Calculated properties

Calculations on orthorhombic ZrRhZn (space group Cmcm) with r²SCAN yield an energy above the convex hull of 0.0 meV per atom, a cohesive energy E$_c$ of 4.94 eV per atom, a D(E$_F$) of 0.47 per eV per atom, a bare linear specific-heat coefficient γ$_b$ of 3.33 mJ/(mol K²) and a volumetric mass density of 8.55 g cm⁻³.
With r²SCAN, we obtain for Ba2AgZn2 (space group C2/m) an energy above the convex hull of 35 meV per atom, a cohesive energy E$_c$ of 2.19 eV per atom, a D(E$_F$) of 0.80 per eV per atom, a bare linear specific-heat coefficient γ$_b$ of 9.40 mJ/(mol K²) and a volumetric mass density of 5.39 g cm⁻³.
Calculations on tetragonal Y$_2$MgNi$_2$ (space group P4/mbm) with r²SCAN yield an energy above the convex hull of 5 meV per atom, a cohesive energy E$_c$ of 4.17 eV per atom, a D(E$_F$) of 0.72 per eV per atom, a bare linear specific-heat coefficient γ$_b$ of 8.50 mJ/(mol K²) and a volumetric mass density of 5.25 g cm⁻³.
Calculations on monoclinic Ca$_2$PtAlO$_6$ (space group P2$_1$/c) with r²SCAN yield an energy above the convex hull of 42 meV per atom, a cohesive energy E$_c$ of 5.41 eV per atom, a D(E$_F$) of 0.43 per eV per atom, a bare linear specific-heat coefficient γ$_b$ of 10.2 mJ/(mol K²), a volumetric mass density of 6.12 g cm⁻³ and a spin-orbit-corrected formation energy per atom of -2.381 eV per atom.
With r²SCAN, we obtain for orthorhombic La$_4$Pt$_7$ (space group C222) an energy above the convex hull of 2 meV per atom, a cohesive energy E$_c$ of 6.23 eV per atom, a D(E$_F$) of 0.53 per eV per atom, a bare linear specific-heat coefficient γ$_b$ of 13.8 mJ/(mol K²), a volumetric mass density of 12.88 g cm⁻³ and a spin-orbit-corrected formation energy per atom of -1.136 eV per atom.
Calculations on hexagonal ZrNiPdAl (space group P6$_3$mc) with r²SCAN yield an energy above the convex hull of 26 meV per atom, a cohesive energy E$_c$ of 5.23 eV per atom, a D(E$_F$) of 0.70 per eV per atom, a bare linear specific-heat coefficient γ$_b$ of 6.64 mJ/(mol K²) and a volumetric mass density of 7.44 g cm⁻³.
Calculations on Hf4AuSb (space group C2/m) with r²SCAN yield an energy above the convex hull of 96 meV per atom, a cohesive energy E$_c$ of 5.63 eV per atom, a D(E$_F$) of 0.51 per eV per atom, a bare linear specific-heat coefficient γ$_b$ of 7.20 mJ/(mol K²), a volumetric mass density of 13.62 g cm⁻³ and a spin-orbit-corrected formation energy per atom of -0.410 eV per atom.
Calculations on orthorhombic Sc$_3$RhCu (space group Cmcm) with r²SCAN yield an energy above the convex hull of 47 meV per atom, a cohesive energy E$_c$ of 4.79 eV per atom, a D(E$_F$) of 0.70 per eV per atom, a bare linear specific-heat coefficient γ$_b$ of 8.25 mJ/(mol K²) and a volumetric mass density of 5.35 g cm⁻³.
Calculations on rhombohedral RbTcCl$_6$ (space group R$\bar{3}$m) with r2SCAN+rVV10 yield an energy above the convex hull of 53 meV per atom, a cohesive energy E$_c$ of 3.20 eV per atom, a D(E$_F$) of 0.32 per eV per atom, a bare linear specific-heat coefficient γ$_b$ of 6.00 mJ/(mol K²) and a volumetric mass density of 3.15 g cm⁻³.
Calculations on tetragonal La$_3$AgIn$_{12}$ (space group P4/mmm) with r²SCAN yield an energy above the convex hull of 36 meV per atom, a cohesive energy E$_c$ of 3.14 eV per atom, a D(E$_F$) of 0.34 per eV per atom, a bare linear specific-heat coefficient γ$_b$ of 13.0 mJ/(mol K²) and a volumetric mass density of 7.56 g cm⁻³.
Calculations on Nb2Mn3Pt (space group P63/mmc) with r²SCAN yield an energy above the convex hull of 37 meV per atom, a cohesive energy E$_c$ of 5.00 eV per atom, a D(E$_F$) of 0.69 per eV per atom, a bare linear specific-heat coefficient γ$_b$ of 9.78 mJ/(mol K²), a volumetric mass density of 9.92 g cm⁻³ and a spin-orbit-corrected formation energy per atom of -0.300 eV per atom.
Calculations on monoclinic Y$_3$Ni$_3$Si (space group C2/m) with r²SCAN yield an energy above the convex hull of 29 meV per atom, a cohesive energy E$_c$ of 4.97 eV per atom, a D(E$_F$) of 0.75 per eV per atom, a bare linear specific-heat coefficient γ$_b$ of 12.32 mJ/(mol K²) and a volumetric mass density of 5.85 g cm⁻³.
With r²SCAN, we obtain for hexagonal HfZrCTe (space group P6$_3$mc) an energy above the convex hull of 64 meV per atom, a cohesive energy E$_c$ of 6.48 eV per atom, a D(E$_F$) of 0.19 per eV per atom, a bare linear specific-heat coefficient γ$_b$ of 1.80 mJ/(mol K²), a volumetric mass density of 9.49 g cm⁻³ and a spin-orbit-corrected formation energy per atom of -0.993 eV per atom.
Calculations on orthorhombic Ca$_4$Au$_3$Zn (space group Pmm2) with r²SCAN yield an energy above the convex hull of 12 meV per atom, a cohesive energy E$_c$ of 3.22 eV per atom, a D(E$_F$) of 0.54 per eV per atom, a bare linear specific-heat coefficient γ$_b$ of 10.24 mJ/(mol K²), a volumetric mass density of 6.67 g cm⁻³ and a spin-orbit-corrected formation energy per atom of -0.718 eV per atom.
With r²SCAN, we obtain for monoclinic Ba$_2$RhZn$_2$ (space group C2/m) an energy above the convex hull of 50 meV per atom, a cohesive energy E$_c$ of 2.79 eV per atom, a D(E$_F$) of 0.65 per eV per atom, a bare linear specific-heat coefficient γ$_b$ of 7.70 mJ/(mol K²) and a volumetric mass density of 5.70 g cm⁻³.
Calculations on tetragonal Sr$_2$PdAu$_3$Bi$_4$ (space group P$\bar{4}$m2) with r2SCAN+rVV10 yield an energy above the convex hull of 80 meV per atom, a cohesive energy E$_c$ of 3.49 eV per atom, a D(E$_F$) of 0.30 per eV per atom, a bare linear specific-heat coefficient γ$_b$ of 7.2 mJ/(mol K²), a volumetric mass density of 10.47 g cm⁻³ and a spin-orbit-corrected formation energy per atom of -0.461 eV per atom.
Calculations on cubic Ba$_2$NiReO$_6$ (space group Fm$\bar{3}$m) with r2SCAN+U yield an energy above the convex hull of 29 meV per atom, a D(E$_F$) of 0.49 per eV per atom, a bare linear specific-heat coefficient γ$_b$ of 11.5 mJ/(mol K²), a volumetric mass density of 7.81 g cm⁻³ and a spin-orbit-corrected formation energy per atom of -2.402 eV per atom.
Calculations on Sr2Pt4SnGe3 (space group P-4m2) with r²SCAN yield an energy above the convex hull of 26 meV per atom, a cohesive energy E$_c$ of 4.95 eV per atom, a D(E$_F$) of 0.41 per eV per atom, a bare linear specific-heat coefficient γ$_b$ of 9.7 mJ/(mol K²), a volumetric mass density of 10.46 g cm⁻³ and a spin-orbit-corrected formation energy per atom of -0.808 eV per atom.
With r²SCAN, we obtain for tetragonal Ag$_6$Al (space group I4/mmm) an energy above the convex hull of 32 meV per atom, a cohesive energy E$_c$ of 2.99 eV per atom, a D(E$_F$) of 0.27 per eV per atom, a bare linear specific-heat coefficient γ$_b$ of 4.41 mJ/(mol K²) and a volumetric mass density of 9.43 g cm⁻³.
Measurements on Au2Pb (Fd-3m) find a formation enthalpy of -9.3 kJ/mol (298 K, drop solution calorimetry in liquid lead). Measurements on Au2Pb (Pbcn) find a Sommerfeld coefficient of 2.199 mJ/(mol K²) (from 1.3 to 2.5 K, by heat capacity, on a single crystal). Calculations on C15 Au$_2$Pb with r²SCAN yield an energy above the convex hull of 14 meV per atom, a cohesive energy E$_c$ of 3.28 eV per atom, a D(E$_F$) of 0.18 per eV per atom, a bare linear specific-heat coefficient γ$_b$ of 1.26 mJ/(mol K²), a volumetric mass density of 15.35 g cm⁻³ and a spin-orbit-corrected formation energy per atom of -0.007 eV per atom.
With r²SCAN, we obtain for LaRh3Cu2 (space group P6/mmm) an energy above the convex hull of 17 meV per atom, a cohesive energy E$_c$ of 5.03 eV per atom, a D(E$_F$) of 0.72 per eV per atom, a bare linear specific-heat coefficient γ$_b$ of 10.14 mJ/(mol K²) and a volumetric mass density of 9.63 g cm⁻³.
With r²SCAN, we obtain for orthorhombic TiRuSi (space group Ima2) an energy above the convex hull of 0.0 meV per atom, a cohesive energy E$_c$ of 6.14 eV per atom, a D(E$_F$) of 0.31 per eV per atom, a bare linear specific-heat coefficient γ$_b$ of 2.19 mJ/(mol K²) and a volumetric mass density of 6.95 g cm⁻³.
Calculations on tetragonal NiPdAu (space group P4/nmm) with r²SCAN yield an energy above the convex hull of 61 meV per atom, a cohesive energy E$_c$ of 4.07 eV per atom, a D(E$_F$) of 0.54 per eV per atom, a bare linear specific-heat coefficient γ$_b$ of 3.81 mJ/(mol K²), a volumetric mass density of 13.92 g cm⁻³ and a spin-orbit-corrected formation energy per atom of -0.016 eV per atom.
Calculations on orthorhombic Y$_{12}$Ni$_5$Ga (space group Immm) with r²SCAN yield an energy above the convex hull of 6 meV per atom, a cohesive energy E$_c$ of 4.50 eV per atom, a D(E$_F$) of 0.92 per eV per atom, a bare linear specific-heat coefficient γ$_b$ of 38.9 mJ/(mol K²) and a volumetric mass density of 5.41 g cm⁻³.
Calculations on tetragonal BaPdGa$_3$ (space group I4mm) with r²SCAN yield an energy above the convex hull of 24 meV per atom, a cohesive energy E$_c$ of 3.53 eV per atom, a D(E$_F$) of 0.43 per eV per atom, a bare linear specific-heat coefficient γ$_b$ of 5.00 mJ/(mol K²) and a volumetric mass density of 6.86 g cm⁻³.
With r²SCAN, we obtain for Ta8Nb2Al (space group P-1) an energy above the convex hull of 56 meV per atom, a cohesive energy E$_c$ of 7.33 eV per atom, a D(E$_F$) of 1.08 per eV per atom, a bare linear specific-heat coefficient γ$_b$ of 28.2 mJ/(mol K²), a volumetric mass density of 14.06 g cm⁻³ and a spin-orbit-corrected formation energy per atom of -0.049 eV per atom.
Calculations on tetragonal ordered Mg$_{0.5}$Zn$_{0.5}$Rh (space group P4/mmm) with r²SCAN yield an energy above the convex hull of 0.0 meV per atom, a cohesive energy E$_c$ of 3.97 eV per atom, a D(E$_F$) of 0.48 per eV per atom, a bare linear specific-heat coefficient γ$_b$ of 2.24 mJ/(mol K²) and a volumetric mass density of 8.82 g cm⁻³.
With r²SCAN, we obtain for orthorhombic Li$_6$Sr$_3$Pb$_5$ (space group Immm) an energy above the convex hull of 26 meV per atom, a cohesive energy E$_c$ of 2.58 eV per atom, a D(E$_F$) of 0.32 per eV per atom, a bare linear specific-heat coefficient γ$_b$ of 10.6 mJ/(mol K²), a volumetric mass density of 6.12 g cm⁻³ and a spin-orbit-corrected formation energy per atom of -0.543 eV per atom.
With r²SCAN, we obtain for tetragonal Sc$_3$MnIr$_4$ (space group P4/mmm) an energy above the convex hull of 36 meV per atom, a cohesive energy E$_c$ of 6.40 eV per atom, a D(E$_F$) of 0.33 per eV per atom, a bare linear specific-heat coefficient γ$_b$ of 6.24 mJ/(mol K²), a volumetric mass density of 12.47 g cm⁻³ and a spin-orbit-corrected formation energy per atom of -0.904 eV per atom.
With r²SCAN, we obtain for orthorhombic YCu$_6$Ga$_6$ (space group Immm) an energy above the convex hull of 0.0 meV per atom, a cohesive energy E$_c$ of 3.73 eV per atom, a D(E$_F$) of 0.22 per eV per atom, a bare linear specific-heat coefficient γ$_b$ of 6.6 mJ/(mol K²) and a volumetric mass density of 7.94 g cm⁻³.
Calculations on tetragonal YSc$_2$In$_9$ (space group P4/mmm) with r²SCAN yield an energy above the convex hull of 2 meV per atom, a cohesive energy E$_c$ of 3.25 eV per atom, a D(E$_F$) of 0.48 per eV per atom, a bare linear specific-heat coefficient γ$_b$ of 13.7 mJ/(mol K²) and a volumetric mass density of 7.19 g cm⁻³.
Calculations on tetragonal NbMnPt$_2$ (space group P4/mmm) with r²SCAN yield an energy above the convex hull of 115 meV per atom, a cohesive energy E$_c$ of 5.88 eV per atom, a D(E$_F$) of 0.27 per eV per atom, a bare linear specific-heat coefficient γ$_b$ of 2.56 mJ/(mol K²), a volumetric mass density of 14.67 g cm⁻³ and a spin-orbit-corrected formation energy per atom of -0.611 eV per atom.